Simulation summary

When Sr₂PdCuAs₂ (P6̄m2, no. 187) is calculated with DFT (r2SCAN), the incompressibility is 68 GPa.

We ran r2SCAN+U on scheelite-type HoCrO₄ and found that its incompressibility is 165 GPa.

When Ta₂Ru₃Al (P4/mmm, no. 123) is calculated with DFT (r2SCAN), the incompressibility is 250 GPa.

When NaTlTe (Pnma, no. 62) is calculated with r2SCAN+rVV10, the incompressibility is 24 GPa.

When RbAmO₂(CO₃) (P6₃/mmc, no. 194) is calculated with DFT (r2SCAN), the incompressibility is 35 GPa.

As measured, YSb (Fm-3m) has a bulk modulus of 58 GPa (synchrotron powder X-ray diffraction under pressure). We ran DFT (PBEsol) on B1 YSb and found that its incompressibility is 65 GPa.

We ran HSE12+SOC on CdAl2 (Fm-3m) and found that its incompressibility is 58 GPa.

We ran DFT (PBEsol) on RbHg₄P₂Bi (R3̄m, no. 166) and found that its incompressibility is 37 GPa.

We ran DFT (r2SCAN) on Zr₆NS (R32, no. 155) and found that its incompressibility is 125 GPa.

When Sc₄Pt₂Zn₅ (P2/m, no. 10) is calculated with DFT (r2SCAN), the incompressibility is 84 GPa.

When Mg₂MnF₆ (P3̄1m, no. 162) is calculated with r2SCAN+U, the incompressibility is 95 GPa.

When IrPd₂In₄ (I4/mmm, no. 139) is calculated with DFT (r2SCAN), the incompressibility is 129 GPa.

As measured, Ca2Al2SiO7 (alloy, P-421m) has a bulk modulus of 106.1 GPa (synchrotron X-ray diffraction). When gehlenite Ca₂Al₂SiO₇ is calculated with DFT (r2SCAN), the incompressibility is 113 GPa.

We ran DFT (r2SCAN) on Sr₂CuP₂ (C2/m, no. 12) and found that its incompressibility is 61 GPa.

We ran DFT (PBEsol) on Hf₂MnFeRu₄ (I4/mmm, no. 139) and found that its incompressibility is 218 GPa.

We ran DFT (r2SCAN) on ZrRhAu₂ (P4/nmm, no. 129) and found that its incompressibility is 171 GPa.